DFT results

Q: What does r2SCAN+rVV10 give for Na2Li(SH)3 [Cm, no. 8]?
A: The hole mass in the heaviest direction is 3.38 mₑ, the holes' distance to the next band at their edge is 0.27 eV, the least vertical distance from the electrons' band to the next, near its edge is 0.60 eV, the holes' least distance to the next band, among the states near their edge is 0.11 eV, the distance from the electrons' edge to the other spin's is 0.00 eV and the distance from the holes' edge to the other spin's is 0.00 eV.

Task: estimate the r2SCAN+rVV10 result for LuHBr2 [P2_1/m, no. 11].
Answer: density 6.35 g/cm³ and cohesive energy 4.05 eV/atom

Task: estimate the r2SCAN+rVV10 result for SmAuSb2 [P4/nmm, no. 129].
Answer: volume 24.6 Å³/atom

Q: What does optB86b-vdW give for MgCO3 [R32, no. 155]?
A: The net magnetic moment is 0.00 μB/atom.

Q: What does r2SCAN+rVV10 give for KLiTe [P6_3/mmc, no. 194]?
A: The formation energy is -1.22 eV/atom.

Task: estimate the strained cells' stresses (r2SCAN+rVV10) result for AgAlTe2 [P-4m2, no. 115] (temperature: 300, carriers: holes, doping: 19).
Answer: longitudinal modulus, as AMSET was given it 72 GPa

Task: estimate the r2SCAN+U result for FeRuO4 [I4_1md, no. 109].
Answer: energy above competing phases -15 meV/atom

Task: estimate the LDA result for Mg3NF3 [Pm-3m, no. 221] (+2.4% biaxial strain in the (111) plane).
Answer: energy relative to the unstrained cell 9.473 meV/atom and mean in-plane stress, positive in tension 6.131 GPa

Q: What does r²SCAN give for BaSr2WO6 [F-43m, no. 216]?
A: The formation energy is -2.91 eV/atom.

Task: estimate the PBEsol result for TiWCo6 [P-6m2, no. 187].
Answer: phonon-limited resistivity at 300 K 13.1 μΩ cm

When Mg0.5Cd0.5Ag (Fm-3m) is measured, the volume is 18.29 Å³/atom (diffraction).
Task: estimate the LDA result for ordered Mg0.5Cd0.5Ag [Fm-3m, no. 225].
Answer: volume 17.0 Å³/atom

Task: estimate the PET-OMAD-S (machine-learned potential) result for cubic Laves phase LaNi2.
Answer: shear modulus (Hill average) 28.06 GPa, Young's modulus (Hill average) 77.62 GPa, elastic constant C11 137.4 GPa, elastic constant C12 97.17 GPa, elastic constant C44 35.05 GPa and Poisson's ratio (Hill average) 0.383

Q: What does r²SCAN give for GdCuSi [P6_3/mmc, no. 194]?
A: The shear modulus is 45 GPa.

Task: estimate the an independent-particle absorption spectrum (r2SCAN, shifted to G0W0's gap) result for NaNbTe2 [R3m] (gap: G0W0, wavelength: 1064, thickness: 500).
Answer: computed height of the onset of absorption above the band gap 0.35 eV and spread of the onset of absorption between polarisations 0.47 eV

Q: What does r2SCAN+U give for Ba9FeO10 [P-3m1, no. 164]?
A: The net magnetic moment is 0.00 μB/atom.

Measurements on unstrained Ba2CuO2Cl (R-3m) find a volume of 24.99 Å³/atom (diffraction).
Q: What does PET-MAD-S 1.6 (machine-learned potential) give for Ba2CuO2Cl [R-3m, no. 166] (+1.5% uniaxial strain along [0001])?
A: The volume is 25.3 Å³/atom.

Task: estimate the r2SCAN+U result for BaFeTeO6 [C2, no. 5].
Answer: density 5.15 g/cm³ and energy above competing phases 13 meV/atom

Task: estimate the r²SCAN result for RbBaLaTi3O9 [Cm, no. 8] (gap: HSE06, wavelength: 1550, thickness: 500).
Answer: computed Kane energy of the transition across the least direct gap 0.09 eV

Q: What does r2SCAN+U give for Sr2NiCrO5 [Ima2, no. 46]?
A: The volume is 13.0 Å³/atom.

As measured, CuAlSe2 (I-42d) has a band gap of 2.71 eV (chalcopyrite).
Task: estimate the PBEsol result for chalcopyrite CuAlSe2.
Answer: computed smallest direct gap 0.949 eV

Q: What does r2SCAN+rVV10 give for Na4TiS4 [Pnma, no. 62]?
A: The formation energy is -1.43 eV/atom.

Q: What does r²SCAN give for TiCrP [P-62m, no. 189]?
A: The net magnetic moment is 0.09 μB/atom.

Task: estimate the GW (G0W0@PBE) result for AlBNP [P3m1, no. 156] (+2.4% biaxial strain in the (0001) plane).
Answer: computed smallest direct gap 2.259 eV

Task: estimate the r2SCAN+U result for Mn4Fe6O12Se [I-43m].
Answer: largest atomic moment 4.04 μB, magnetisation 0.00 T and lead of parallel spins over the best other order -236 meV per magnetic atom